First-principles data

When Nb2PtAu in Cmmm is calculated with r²SCAN, the ε′(633 nm) is -11 and the imaginary part of the dielectric constant at a wavelength of 633 nm is 24.
When TiPd8Zn2 in No. 71 is calculated with r²SCAN, the ε′(633 nm) is -4.4 and the imaginary part of the dielectric constant at a wavelength of 633 nm is 32.
When the V_O defect in ScAlO3 perovskite in No. 62 (site 8d at 0.19 0.56 0.69) is calculated with r2SCAN with HSE06 band edges, the emission linewidth at 300 K for hole capture by the +1 charge state is 0.71 eV.
When CuU3O10 in No. 2 is calculated with r²SCAN, the magnitude of the Cu spin magnetic moment with spin-orbit coupling is 0.67 μ_B.
When SrFe4P12 in No. 204 is calculated with r²SCAN, the ε′(633 nm) is 19 and the imaginary part of the dielectric constant at a wavelength of 633 nm is 4.5.
When zinc-blende CdS in F-43m (+2% uniaxial strain along [110]) is calculated with Stillinger-Weber (force field), the mean atomic volume is 25.1 Å^3/atom. Experiment gives unstrained CdS (F-43m) a volume of 24.81 Å³/atom (diffraction).
When Rb3YPu2O9 in No. 156 is calculated with r²SCAN, the calculated energy gap is 0.98 eV.
We ran r²SCAN on Ag3(SO4)F in No. 215 and found that its optical permittivity ε_opt is 3.43, its ε_ion is 5.27, its refraction index is 1.85, its refractive index anisotropy (Δn) is 0.000, its below-gap reflectance is 0.089 and its clamped-ion polarisability is 13.3 Å³ per formula unit.
We ran r²SCAN on Mg4RhPt3 in No. 139 and found that its interband imaginary permittivity ε″ at 3 eV is 8.7 and its interband imaginary permittivity ε″ at 5 eV is 5.3.
When AsPO2F6 in No. 2 (at 2 GPa) is calculated with rVV10, the lowest zone-center optical phonon frequency (negative if imaginary) is 50.68 cm^-1.
We ran PBE0 on CdCl2-type NiI2 and found that its mean atomic volume is 33.8 Å^3/atom.
We ran HSE on Ca2MgSi2O7 in P-421m and found that its calculated direct gap Eg^dir is 6.77 eV and its bandgap calculated with spin–orbit coupling (SOC) is 6.28 eV. Experimentally, it has an optical gap of 7.0 eV (roughly, between 10 K and room temperature, from the excitation spectra of Eu²⁺).